Simulation summary

| compound | symmetry | system | method | remark | ω_max(Γ) [cm⁻¹] | experiment |
|---|---|---|---|---|---|---|
| BaZn | #221 | - | PET-OMAD-S (machine-learned potential) | without LO-TO splitting | 103 | - |
| rock-salt ZrN | #225 | at p = 5 GPa | PET-OMAD-S (machine-learned potential) | without LO-TO splitting | 524 | - |
| 3C-AlN | - | under uniaxial strain of +2% in the [001] direction | r2SCAN | without LO-TO splitting | 665 | AlN (F-43m): highest zone-centre phonon 646 cm⁻¹ (film, infrared spectroscopic ellipsometry) |
| LaIn3 | Pm-3m | - | r2SCAN | without LO-TO splitting | 142 | - |
| 2H-GaSb | - | under uniaxial strain of +2.4% in the [11-20] direction | PBE+D3 | without LO-TO splitting | 229 | GaSb (F-43m): highest zone-centre phonon 226 cm⁻¹ (by Raman scattering, on a bulk sample) |
| CsLiZrTe3 | #63 | - | r2SCAN | without LO-TO splitting | 378 | - |
| Mg3CdZn2Se6 | #156 | [1-100], [0001] shear strain component = +3.38% | PBE | without LO-TO splitting | 314 | - |
| Ga2AlAs3 | #119 | same cell size and shape as Ga2AlP3 | PET-OMat-S (machine-learned potential) | without LO-TO splitting | 416 | - |
| K2PdAs2 | #63 | - | r2SCAN+rVV10 | without LO-TO splitting | 287 | - |
| Ga-I | - | at p = 5 GPa | r2SCAN | without LO-TO splitting | 267 | Ga (Cmce) at ambient pressure: highest zone-centre phonon 246 cm⁻¹ (Raman scattering) |
| B1 NaH | - | at p = 3 GPa | PBEsol | without LO-TO splitting | 631 | NaH (Fm-3m) at ambient pressure: highest zone-centre phonon 500.3 cm⁻¹ (powder, zone-centre TO phonon) |
| HfMoN | #156 | - | PBEsol | without LO-TO splitting | 572 | - |